When HfWN2 (space group P-6) (+1.6% biaxial strain in the (10-10) plane) is calculated with r2SCAN, the c is 5.920 Å, the crystal density is 13.80 g/cm3, the average nearest-neighbor distance is 2.095 Å, the shortest bond length from Hf to its first coordination sphere is 2.097 Å, the longest center-to-vertex distance in the Hf coordination polyhedron is 2.242 Å and the lattice strain perpendicular to the (10-10) planes is -1.121 %.
We ran r2SCAN+rVV10 on the titanium disilicide (111) (Fddd)/BaMg$_{2}$As$_{2}$(0001) interface (remark: this method failed a lab check: work of separation) and found that its work of separation is 1.03 J m⁻².
We ran r2SCAN+rVV10 on CmIBr$_{2}$ (space group C2/m) and found that its effective mass of holes in a direction inclined at 3° to [101] is 0.53 mₑ, its b-axis hole mass m$_{h}$,b is 2.2 mₑ and its hole effective mass along [10−1] is 4.8 mₑ.
When La$_{3}$CuO$_{2}$S$_{3}$ (space group Pnma) is calculated with AM05, the unit-cell edge length a is 13.893 Å, the b-axis length is 3.893 Å and the c is 12.392 Å. Experiment gives La3CuO2S3 (Pnma) a = 14.032, b = 3.934, c = 12.521 Å (diffraction, on the paper's own axes).